Simulation summary

With TASK, we obtain for CsRbTe (P4/nmm) a calculated smallest direct gap of 4.360 eV.
Calculations on ZnIn4P4S (R3m) with r²SCAN+D4+SOC yield a calculated smallest direct gap of 0.949 eV.
Calculations on GeS2 (germanium disulphide) (P4_2/nmc) with HLE17 yield a calculated smallest direct gap of 1.457 eV.
With LDA, we obtain for SiP (silicon monophosphide) (P-3m1) (-1% biaxial strain in the (0001) plane) a calculated smallest direct gap of 1.835 eV. In the lab, unstrained SiP (Cmc21) shows a band gap of 1.71 eV.
Calculations on Sr2GeO4 (strontium orthogermanate) (P2_1/m) with BEEF-vdW yield a calculated smallest direct gap of 3.914 eV.
Calculations on HgGa4Sb4Te (R3m) (+2% uniaxial strain along [11-20], other dimensions held) with B3PW91 yield a calculated smallest direct gap of 0.500 eV.
Calculations on CB4Cl6O (R3m) (at 4.5 GPa) with HSE06+D3(BJ) yield a calculated smallest direct gap of 5.161 eV.
Calculations on Zn2Sb2O7 (C2/c) with HSE06 yield a calculated smallest direct gap of 3.644 eV.